Calculated properties

NiAs-type ScTe (P63/mmc), +2.4% uniaxial strain along [0001]; r2SCAN; electronic density of states near the Fermi level (within about 0.2 eV): 0.722 states/eV per atom; average v$_F$: 3.608 10⁵ m/s; Drude plasma energy ħω_p averaged over directions: 3.168 eV; unscreened plasma energy in the basal plane: 2.784 eV; bare c-axis plasma frequency ω$_p$,c: 3.823 eV; direction-averaged ρλ: 18.90 10⁻¹⁶ Ω m²
Zr$_3$TiO$_8$ (P1); r2SCAN; net spin moment: 0.0 μB per atom
beta-Mo$_8$O$_{23}$, ISPIN = 1; r2SCAN+rVV10; theoretical density: 4.31 g/cm³; cohesion energy: 5.77 eV/atom; N(E$_F$): 0.096 per eV per atom
AlH3 (Pnnm), +2% uniaxial strain along [100], other dimensions held; PBEsol; ε(0): 10
Tl2CuPS4 (C222), (010) surface; HSE06, with the vacuum from r2SCAN+rVV10; surface ionization energy I from DFT-HSE06: 4.30 eV; HSE06 electron affinity of the most stable surface: 2.57 eV
Nb$_4$MoFeB$_2$ (I4/mcm); r2SCAN; theoretical density: 8.18 g/cm³; E$_{hull}$ (compound itself excluded from the hull): 98 meV/atom; cohesion energy: 6.43 eV/atom; N(E$_F$): 0.59 per eV per atom
2H-LiNbS$_2$; TASK; average electron effective mass: 0.58 m₀
indium(II) sulfide (InS) (P$\bar{6}$m2), atomically thin sheet, layer count 2; PBE+D3(BJ); cleavage energy: 0.3 J/m2
MnCdZn$_2$O$_4$ (P3m1); PET-OMat-S (machine-learned potential); frequency of the lowest Γ-point optical mode (negative values denote imaginary frequencies): 49.95 1/cm
lithium hydride (LiH) (Fm$\bar{3}$m); PBEsol; cell volume per atom: 8 Å3/atom [measured: volume = 8.16 Å³/atom (diffraction)]
2H-tungsten(IV) sulfide, neutral W monovacancy (V$_{\mathrm{W}}$), 24 atoms per supercell; MS2; computed E$_{LUMO}$ − E$_{HOMO}$: 0.000 eV
Tc$_2$Be (I4/mcm); PBEsol with the coupling to phonons; electronic specific heat coefficient γ: 5.74 mJ/(mol K²)
C15 HfZn2 (Fd-3m); revPBE; computed energy band gap: 0.0 eV [measured: band gap = 0 eV (cubic Laves, MgCu2 type, a metal, no gap)]
MnCrS2 (P2); r2SCAN; theoretical density: 4.32 g/cm³; cohesion energy: 4.11 eV/atom; N(E$_F$): 0.361 per eV per atom
Ti$_2$Nb$_3$Re$_2$Cu (P4/mmm); r2SCAN; net spin moment: 0.1 μB per atom
bismuth(V) fluoride (BiF$_5$) (I4/m); r2SCAN, averaged at 300 K; direction-averaged hole mass: 16.29 m₀